First-principles data

Compound  Symmetry  Functional  Result  experimental value
delafossite silver aluminium oxide  R-3m  r²SCAN  highest mode slope 4.9 cm-1/GPa; highest mode Gruneisen parameter 1.18; least Gruneisen parameter of modes from 50 cm-1 -1.2; bulk modulus 172 GPa  -
CsNa2Cl3·2H2O  C2/c  r²SCAN  highest mode slope -12.6 cm-1/GPa; highest mode Gruneisen parameter -0.07; least Gruneisen parameter of modes from 50 cm-1 -0.16; bulk modulus 21 GPa  -
C40 VSi2  P6222  r²SCAN  highest mode slope 3.3 cm-1/GPa; highest mode Gruneisen parameter 1.43; least Gruneisen parameter of modes from 50 cm-1 -0.2; bulk modulus 187 GPa  bulk modulus 167.2 GPa (single crystal, Hill average of measured single-crystal elastic constants)
monoclinic CaCrF₅  C2/c  r2SCAN+U  highest mode slope 9.5 cm-1/GPa; highest mode Gruneisen parameter 1.22; least Gruneisen parameter of modes from 50 cm-1 -14.7; bulk modulus 81 GPa  -
monoclinic iron(III) titanate (Fe₂TiO₅)  C2/c  r2SCAN+U  highest mode slope 4.9 cm-1/GPa; highest mode Gruneisen parameter 1.33; least Gruneisen parameter of modes from 50 cm-1 0.22; bulk modulus 204 GPa  -
triclinic La₂W₂O₉  -  r²SCAN  highest mode slope 3.7 cm-1/GPa; highest mode Gruneisen parameter 0.40; bulk modulus 97 GPa  -
CrFeP  Pnma  r²SCAN  highest mode slope 3.6 cm-1/GPa; highest mode Gruneisen parameter 1.42; least Gruneisen parameter of modes from 50 cm-1 1.08; bulk modulus 182 GPa  -
CuMnInSe3  Cm  r2SCAN+rVV10  highest mode slope 6.3 cm-1/GPa; highest mode Gruneisen parameter 1.63; least Gruneisen parameter of modes from 50 cm-1 -1.9; bulk modulus 61 GPa  -